V5Mn6Ge [Cmmm, No. 65] by r²SCAN => field gradient Vzz (Ge) 1.41 ×10²¹ V/m², field gradient's asymmetry (Ge) 0.16, quadrupole coupling size (Ge) 6.70 MHz, highest NQR line (Ge) 1.11 MHz
Ca2V2O7 [C2/m, No. 12] by a learned potential, harmonic, on a structure that the potential relaxed and DFT didn't => lowest optical phonon at Γ (negative if imaginary) by a learned potential 110 cm⁻¹, highest phonon at Γ without the LO shift by a learned potential 930 cm⁻¹, lowest phonon among the waves that double the cell (negative if imaginary) by a learned potential 52 cm⁻¹, most imaginary phonon (negative, or 0 if there is none) by a learned potential 0 cm⁻¹, top of the phonon spectrum by a learned potential 1013 cm⁻¹, mean phonon frequency by a learned potential 385 cm⁻¹
Ba2BiGa11O20 [Cm, No. 8] by r2SCAN shifted to the HSE06 gap => onset of direct absorption at 1 per μm 5.01 eV, theoretical onset above band gap 0.07 eV, onset of direct absorption at 10 per μm 5.29 eV, direct absorption at 589 nm 0.00 per μm, efficiency of an ideal solar cell 0.5 μm thick by direct absorption 0.0 %
BaPbIn2Br6 [R3, No. 146] by r2SCAN+rVV10 => mean electron effective mass 0.96 electron masses
a-SiAlOxNy (Si:Al = 87:13, O:N = 77:23) by r²SCAN (remark: a learned potential made the glass) => formation energy -2.41 eV/atom
Y3IrGa3 [C2/m, No. 12], (001) face, Ga termination above Ir by r²SCAN => tensile surface stress averaged over directions 2.2 N/m
Hf3Rh2Ga3 [P-62m, No. 189] by r²SCAN => interband ε2 (0.5 eV) 63, interband ε2 (0.75 eV) 41, interband ε2 (1 eV) 39, interband ε2 (1.25 eV) 42, interband ε2 (1.5 eV) 31, interband ε2 (2 eV) 25
Os2Au5Si [Pbam, No. 55], lattice fixed to that of Fe2Au5Si by LDA => density of states within about 0.4 eV of the Fermi level 0.655 states/eV per atom
Mg3B7O13Br [F-43c] by r2SCAN shifted to the HSE06 gap => onset of direct absorption at 10 per μm 8.37 eV, direct absorption at 589 nm 0.00 per μm, efficiency of an ideal solar cell 0.5 μm thick by direct absorption 0.0 %
Na2VO(P2O7) [P2_1/c, No. 14], (010) face, Na termination above O and O by r2SCAN+U => surface energy 0.35 J/m²
HfZr3Bi4 [Pmmn] by r2SCAN+rVV10 => plasma frequency 4.04 eV, rms Fermi velocity 5.39 ×10⁵ m/s, resistivity times mean free path 17.6 ×10⁻¹⁶ Ω m², lowest plasma frequency 2.63 eV, highest plasma frequency 4.71 eV, resistivity times mean free path along best axis 13.5 ×10⁻¹⁶ Ω m²
LaSi3N5 [P2_12_12_1, No. 19] by r2SCAN shifted to the HSE06 gap => onset of direct absorption at 1 per μm 4.80 eV, theoretical onset above band gap 0.08 eV, onset of direct absorption at 10 per μm 5.12 eV, direct absorption at 589 nm 0.00 per μm, efficiency of an ideal solar cell 0.5 μm thick by direct absorption 0.0 %
Hf3O3N2 [Cmcm, No. 63], Sc_Hf defect by r2SCAN, against HSE06's band edges => defect's donor level, below the conduction-band bottom 3.96 eV, defect's deepest level, from the nearer band edge 0.62 eV, defect's acceptor level, above the valence-band top 0.62 eV
Rb2LaF6 [P-62m] by r²SCAN => quadrupole coupling size (La) 29.2 MHz, highest NQR line (La) 6.25 MHz
Ruddlesden–Popper Sr3Ti2O7, -1.6% (001) biaxial strain by rigid-ion Morse (force field) => volume 12.9 Å³ per atom [observed: unstrained Sr3Ti2O7 (I4/mmm): volume = 12.92 Å³/atom (diffraction)]
BaMgZnBi2 [P3m1] by r2SCAN+rVV10 => permittivity at 633 nm (ε1) 16, permittivity at 633 nm (ε2) 14